At the DFT-r2SCAN level, Mn4GaAlC2 in P-6m2, #187 shows a Ga-site Vzz of -9.83 ×10²¹ V/m², an asymmetry parameter of the electric field gradient at Ga of 0.00, a magnitude of e²qQ/h at the Ga site of 40.6 MHz, a frequency of the uppermost Ga NQR line of 20.3 MHz, an Al-site Vzz of -2.64 ×10²¹ V/m² and an asymmetry parameter of the electric field gradient at Al of 0.00.

According to DFT-r2SCAN, K3O(NO2) in I4cm (remark: signs depend on the cell's orientation) has a piezoelectric matrix element d15 (strain-charge form) of 2.8 pC/N, a piezoelectric matrix element d31 (strain-charge form) of -3.4 pC/N and a piezoelectric matrix element d33 (strain-charge form) of 5.8 pC/N.

At the r2SCAN+U level, Rb2UBr5F in Cm, #8 shows a heat of formation of -2.14 eV per atom.

At the DFT-r2SCAN level, the (0001) surface of Sc3Hf2TaB12 in P6/mmm shows a WF of 3.25 eV.

According to r2SCAN+rVV10 shifted to the HSE06 gap, CsRbAgP in Ama2, #40 has a refractive index n along [100] at λ = 589 nm of 3.31, a RI at 589 nm (along b) of 3.38 and a refractive index at 589 nm for light polarized along c of 2.61.

According to DFT-r2SCAN, MgZnGa in Amm2, #38 has a 400–700 nm absorption cross section per volume of a sphere in water in the small-particle limit of 8.9 μm²/μm³ and a 700–1350 nm absorption cross section per volume of a sphere in water in the small-particle limit of 3.2 μm²/μm³.

At the r2SCAN+U level, Mn2VF8 in I-42m shows an E_above_hull of 86 meV/atom and a volumetric mass density of 4.21 g cm⁻³.

According to r2SCAN+rVV10 with HSE06 band edges, a Mn dopant on a Mg site in Mg2TeS in P3m1, #156 (1b position, fractional coordinates 1/3, 2/3, 0.44) has a luminescence band width at room temperature for capture of an electron by the defect with charge +1 of 0.28 eV.

According to r2SCAN+rVV10, NbP2S6 in P1, #1 (at 300 kelvin) has a median speed of the phonons responsible for heat conduction along the hardest heat-flow direction of 1.6 km s⁻¹ and a τ_median of heat carriers along the axis of smallest κ of 25 ps.

At the DFT-r2SCAN level, MnZrSe3 in C2/m, #12 (at 300 kelvin) shows a lattice thermal conductivity of 1.2 W/m-K, a monoisotopic lattice thermal conductivity of 1.2 W/m-K, a phonon thermal conductivity κph in grains of size 100 nm of 0.92 W/m-K, a lattice thermal diffusivity (D_lat) of 0.74 mm²/s, a volumetric specific heat at constant volume of 1.63 MJ/(m³ K) and a specific-heat-weighted anharmonic phonon linewidth in percent of frequency of 6.2.

According to MS1, Ti3GeO8 in Pmmm, #47 has a volume per atom of 10.3 Å^3/atom.

According to DFT-r2SCAN, Ag2Zn3Ga2 in C2/m has a N(EF) of 0.29 per eV per atom.

At the DFT-r2SCAN level, Y2Pd5Au5 in C2/m, #12 shows an unscreened Drude plasma frequency ħω_p of 4.06 eV, a lowest principal unscreened plasma frequency of 2.93 eV, a negative of the ratio of the real to the imaginary part of the permittivity at 633 nm of 0.01, a solar absorptance at zero transmittance of 43 %, a visible light transmittance of a 10 nm film of 26 % and a hyperbolic bandwidth of 0.00 eV.

According to r2SCAN+rVV10, cubic potassium hexabromotellurate(IV) has a K-site Vzz of 0.00 ×10²¹ V/m², a Te-site Vzz of 0.00 ×10²¹ V/m², a Br-site Vzz of 35.3 ×10²¹ V/m², an asymmetry parameter of the electric field gradient at Br of 0.00, a magnitude of e²qQ/h at the Br site of 263 MHz and a frequency of the uppermost Br NQR line of 132 MHz.

According to DFT-r2SCAN, LaYAuGa in F-43m, #216 has a shear modulus μ of 19.8 GPa, a tensile modulus of 54.4 GPa, a Poisson ratio of 0.37, a volumetric mass density of 8.11 g cm⁻³, a bulk modulus (K) of 70.8 GPa and a universal anisotropy index (5G_V/GR + KV/KR − 6) of 0.07.

At the SevenNet-0 (machine-learned potential) level, NbCu3 in Pm-3m, #221 shows a compression modulus of 149 GPa.

According to DFT-r2SCAN, MgRh2Al in P4/mmm has a compression modulus of 172 GPa.

According to DFT-r2SCAN, Tl4Nb2O7 in P-3m1, #164 has a volumetric mass density of 6.96 g cm⁻³, a ΔE vs. competing phases of 29 meV/atom and a cohesive energy Ec of 5.08 eV per atom.

According to DFT-r2SCAN, LiBaBiS3 in Pnma, #62 has an occupied S 3p band centre relative to the VBM of -2.00 eV.

According to DFT-r2SCAN, FeCoNi2 in I4/mmm, #139 has a Fe-site Vzz of 0.24 ×10²¹ V/m², an asymmetry parameter of the electric field gradient at Fe of 0.00, a Co-site Vzz of -2.50 ×10²¹ V/m², an asymmetry parameter of the electric field gradient at Co of 0.00, a magnitude of e²qQ/h at the Co site of 25.4 MHz and a frequency of the uppermost Co NQR line of 5.45 MHz.

According to r2SCAN+U, AgCdFeF6 in P42nm has a valence-band hole effective mass within the ab plane of 3.7 mₑ.

At the DFT-r2SCAN level, V6CrFe5 in Immm shows a V 3d orbital occupancy per atom of 3.9, an EF-referenced center of mass of the occupied V 3d partial DOS of -2.28 eV, a Cr 3d orbital occupancy per atom of 5.2, an EF-referenced center of mass of the occupied Cr 3d partial DOS of -2.13 eV, a Fe 3d orbital occupancy per atom of 6.7 and an EF-referenced center of mass of the occupied Fe 3d partial DOS of -3.12 eV.

At the HSEsol level, the (11-20) facet of CsAgSnCl6 in P312, #149 (6.8 Å thick) shows a calculated minimum direct band gap of 2.849 eV.

Experiment gives MgTe (F-43m) a band gap of 3.5 eV (quoted in the Experimental column of Table 1). At the GW (G0W0@r2SCAN) level, NiAs-type magnesium telluride shows a calculated energy band gap of 2.08 eV.

According to DFT-r2SCAN, Ca4Al6O12Te in I-43m has a max. longitudinal piezo coefficient e of 0.63 C/m², a piezoelectric coefficient d33 maximized over crystal orientation of 7.9 pC/N, a largest shear piezoelectric strain coefficient of 13.8 pC/N, a magnitude of the hydrostatic piezoelectric coefficient dh of 0.0 pC/N, a longitudinal piezoelectric g constant maximised over direction of 96.2 mV m/N and a largest squared thickness coupling factor of 3.5 %.

At the r2SCAN+rVV10 level, C14H17N3S in P-1, #2 shows a VB1–VB2 splitting of 0.01 eV.

At the r2SCAN+rVV10 level, Cs2TeO2F4 in I4/mmm, #139 shows a net spin moment of 0.00 Bohr magnetons per atom.

According to revPBE0, MnCoF6 in R-3, #148 (remark: not the ground state) has a largest atomic spin magnetic moment of 2.962 Bohr magnetons.

According to DFT-r2SCAN, MgHg4Te5 in I-4, #82 has a compression modulus of 39 GPa.

According to r2SCAN+rVV10 with HSE06 band edges, the monoclinic Y2MoO6(010)/monoclinic LaTaO4(100) heterojunction has a valence-band edge of Y2MoO6 above that of LaTaO4 of 0.34 eV and a conduction-band edge of Y2MoO6 above that of LaTaO4 of -1.33 eV.

At the DFT-r2SCAN level, Ni3ZrS3 in R-3 shows a Ni-site Vzz of 3.95 ×10²¹ V/m², an asymmetry parameter of the electric field gradient at Ni of 0.08, a magnitude of e²qQ/h at the Ni site of 15.5 MHz, a frequency of the uppermost Ni NQR line of 7.75 MHz, a Zr-site Vzz of 0.59 ×10²¹ V/m² and an asymmetry parameter of the electric field gradient at Zr of 0.00.

According to DFT-r2SCAN, CaHfCu4Al2 in P-6m2, #187 has a Ca-site Vzz of -0.54 ×10²¹ V/m², an asymmetry parameter of the electric field gradient at Ca of 0.00, a magnitude of e²qQ/h at the Ca site of 0.536 MHz, a frequency of the uppermost Ca NQR line of 0.115 MHz, a Hf-site Vzz of -12.5 ×10²¹ V/m² and an asymmetry parameter of the electric field gradient at Hf of 0.00.